Computed values

[r2SCAN+rVV10] CdSn2As2 (Pc): density = 6.23 g/cm³, energy above competing phases = 26 meV/atom, cohesive energy = 3.00 eV/atom, states at Fermi level = 0.01 per eV per atom
[r2SCAN] alpha-lithium nitride, -1% biaxial strain in the (0001) plane: static dielectric constant = 9.6 [experimental value: unstrained Li3N (P6/mmm): static permittivity = 10.5 (in the basal plane, infrared reflectivity)]
[r2SCAN] Sr6CaSnB6O18 (R-3, no. 148): volume = 12.6 Å³ per atom
[r2SCAN+rVV10 shifted to the HSE06 gap] Ce4Te3S4 (C2/m, no. 12): refractive index at long wavelengths = 2.43, electronic permittivity = 5.88, refractive index at 589 nm = 2.56, birefringence at long wavelengths = 0.226, birefringence at 589 nm = 0.290, onset of direct absorption at 1 per μm = 2.75 eV
[r2SCAN] Ga4Cu3La2Ge (P-4m2, no. 115): mean Bader basin volume (La) = 22.0 Å³, mean Bader basin volume (Cu) = 16.7 Å³, mean Bader basin volume (Ga) = 17.9 Å³, mean Bader basin volume (Ge) = 21.0 Å³
[r2SCAN] Ga2Au5Ge2 (C2/m, no. 12): volume = 19.7 Å³ per atom
[r2SCAN] In11Zr4Sc9 (Cmmm, no. 65): field gradient Vzz (Zr) = 2.20 ×10²¹ V/m², field gradient's asymmetry (Zr) = 0.12, quadrupole coupling size (Zr) = 9.37 MHz, highest NQR line (Zr) = 2.80 MHz
[r2SCAN+rVV10 with HSE06 band edges] TiSi2 (001) [Fddd] contact to Ta2O5 (100) (remark: this method failed a lab check: a barrier's change between two metals on one substrate): electron barrier = 0.71 eV, hole barrier = 3.97 eV
[r2SCAN+rVV10] C11H12O5S (P-1, no. 2): electron density of states mass = 3.3 m_e, effective density of conduction states at 300 K = 1.5e+20 per cm³, distance to the next conduction band = 0.16 eV, hole mass = 37 m_e, hole density of states mass = 12 m_e, effective density of valence states at 300 K = 1.1e+21 per cm³
[r2SCAN+rVV10] Hg3UF6 (P-31m): mean Bader basin volume (Hg) = 22.6 Å³, mean Bader basin volume (U) = 15.1 Å³, mean Bader basin volume (F) = 14.5 Å³
[r2SCAN+rVV10 with HSE06 band edges] HgCd2S3 (Cmc21), Li on Hg's site, in the growth that favours it most (remark: further charges may be stable): formation energy with Fermi level in mid gap = 0.33 eV
[r2SCAN] NpMnPb2S5 (Cmc2_1, no. 36): energy above hull = 28 meV/atom, cohesive energy = 4.26 eV/atom, density = 6.45 g/cm³, formation energy with spin-orbit coupling = -1.085 eV/atom
[r2SCAN+rVV10] RuMn3TiP4 (P2_1/m, no. 11): largest atomic moment = 3.25 μB, magnetisation = 0.00 T, size of the spin polarisation at Fermi level = 0.00 %, lead of parallel spins over the best other order = -82 meV per magnetic atom
[HSE06] devitrite (Ca3Na2Si6O16), interstitial H: transition level above valence band (+1/-1) = 3.91 eV, transition level below conduction band (+1/-1) = 2.18 eV
[r2SCAN+rVV10] PaCaCl6 (R-3, no. 148): energy above hull = 23 meV/atom, cohesive energy = 4.58 eV/atom, density = 3.50 g/cm³, formation energy with spin-orbit coupling = -2.463 eV/atom
[r2SCAN] GaCoGe (P4/nmm, no. 129), Ge 3d XPS peak, reference: germanium, in space group 227: binding energy from the Fermi level = 28.91 eV, binding energy shift = -0.45 eV, initial state part of the shift = -0.13 eV, screening part of the shift = -0.31 eV
[r2SCAN+rVV10 with HSE06 band edges] V (110) on top of CaZrO3 (001): electron barrier = 0.831 eV
[r2SCAN] TlLi2NaF6 (R3, no. 146): hole mass (in the ab plane) = 11 m_e, hole mass (along c) = 8.6 m_e
[rev-vdW-DF2] cadmium silicon phosphide chalcopyrite: isotropic shear modulus = 38.9 GPa, isotropic Young's modulus = 100 GPa, isotropic Poisson's ratio = 0.286, elastic constant C11 = 118 GPa, elastic constant C12 = 56.7 GPa, elastic constant C13 = 62.7 GPa
[r2SCAN] InCu2Ba2 (Immm, no. 71): volume = 28.2 Å³ per atom
[r2SCAN] AlFe3Si2 (P4/mmm, no. 123): phonon energy below which half of the resistivity at 77 K lies = 28 meV
[r2SCAN+U] UTl2I4Br2 (C2/m, no. 12): sizes of spin moments (with spin-orbit coupling, U) = 1.87 μB, net spin moment (with spin-orbit coupling) = 1.91 μB per formula unit
[r2SCAN+SOC] GaB4P5 (R3m, no. 160), Al atom occupying a Ga lattice site, 1 in 4: density of states within about 0.4 eV of the Fermi level = 0.066 states/eV per atom
[r2SCAN] SnCaSr (Pnma, no. 62), (100)-oriented surface, top layer Sr, then Ca: outer atoms move out from slab middle (Sr) = -0.33 Å
[HSEsol] AgCsSiTe3 (Cmcm, no. 63): net magnetic moment = 0.00 μB per atom
[HSE06] AgCu2NbSe4 (P-42m), V on Nb's site: transition level above valence band (0/-1) = 1.33 eV, transition level below conduction band (0/-1) = 0.69 eV
[r2SCAN] RuHfCaO6 (P-31c, no. 163): resistivity times mean free path along worst axis = 73.9 ×10⁻¹⁶ Ω m², spin polarisation of current = 100 %
[r2SCAN+rVV10] Al (111) on NiTiO3 (0001): shortest distance across = 1.80 Å, interface dipole = 0.86 eV
[r2SCAN] AlMn5Ti6 (Immm, no. 71), (011)-oriented surface: surface energy = 2.00 J/m²
[r2SCAN] C54 titanium digermanide (Fddd, no. 70), Al at infinite dilution (remark: it replaces Ge; with a chemical potential of 0.0 eV for the replaced atom): heat of solution from its element = -0.10 eV
[r2SCAN] Hf4InGaN2 (P-6m2) (remark: metallic, and in good metals electrons carry most of the heat): electronic thermal conductivity by Wiedemann Franz at 300 K = 26 W/(m K), bulk over shear modulus = 1.55, longitudinal sound speed = 5.04 km/s, transverse sound speed = 2.97 km/s, mean sound speed = 3.29 km/s, Debye temperature = 388 K, minimum lattice thermal conductivity = 0.96 W/(m K)
[HSE06] ordered AgIn0.5Ga0.5S2 (I-4, no. 82), (101)-oriented surface, top layer S, then Ga, from the bulk band edges: surface electron affinity = 4.72 eV